We ran r²SCAN on trigonal MgGeF6 (P312, #149) and found that its E_form is -3.12 eV per atom.
We ran r2SCAN+U on MgMnV4O12 (C2) and found that its calculated direct gap E_g^dir is 1.96 eV.
We ran r²SCAN on La5In2Ge2 (Cmce) and found that its density of electronic states at ε_F is 0.87 per eV per atom.
When CaAu2Al4Si (P4/nmm) is calculated with r²SCAN, the spectral reflectance R(λ) at 450 nm is 48 %, the spectral reflectance R(λ) at 550 nm is 44 %, the spectral reflectance R(λ) at 633 nm is 42 % and the spectral reflectance R(λ) at 650 nm is 42 %.
When Pd3Sn2P (Cmc21) is calculated with r²SCAN, the Drude plasma frequency is 3.74 eV, the Fermi-surface rms average of v_F is 5.74 ×10⁵ m/s, the ρλ is 21.9 ×10⁻¹⁶ Ω m², the smallest principal plasma frequency is 3.63 eV, the maximum plasma frequency is 3.95 eV and the ρλ product along the best axis is 20.5 ×10⁻¹⁶ Ω m².
We ran HSE06 on monoclinic Cu2GeSe3 (Cc, #9) and found that its calculated direct gap E_g^dir is 0.60 eV, its calculated density is 5.53 g/cm³ and its signed distance to the hull of all other phases (positive above) is -18 meV atom⁻¹. In experiments on it, the band gap is 0.81 eV (300 K, optical absorption edge). In experiments on Cu2GeSe3 (Imm2), the density is 5.57 g/cm³.
When tetragonal AlB4N5 (I-4m2, #119) (biaxially strained by -1.5% in the (001) plane) is calculated with GGA-PBEsol, the wavenumber of the lowest-lying optical phonon at the Brillouin zone centre (negative if imaginary) is 237.7 1/cm, the ε_∞ (isotropic average) is 4.787, the isotropically averaged refractive index n(λ → ∞) is 2.188 and the Δn (n_e − n_o) is 0.030.
When Y2LuAlO6 (R-3) (+1% biaxial strain in the (10-10) plane) is calculated with r²SCAN, the calculated E_g is 4.75 eV.
When FeBeSi (P4/nmm) is calculated with r²SCAN, the calculated density is 5.20 g/cm³, the signed distance to the hull of all other phases (positive above) is 159 meV atom⁻¹ and the cohesive energy per atom is 4.49 eV per atom. Experimentally, FeBeSi (Γ) has a density of 5.13 g/cm³.
When monoclinic Ni5As4 (C2/m, #12) is calculated with r²SCAN, the closest Ni–As contact distance is 2.29 Å.
We ran r²SCAN on alumotantite (AlTaO4) (T/K = 300) and found that its median phonon group velocity (heat-carrying modes, κ_max direction) is 2.8 km s⁻¹ and its median heat-carrier lifetime in the most thermally conductive direction is 13 ps.
When orthorhombic Cu2ZrF8 (I222, #23) is calculated with r²SCAN, the hole effective mass along b is 12 m_e and the m*_h,a is 23 m_e.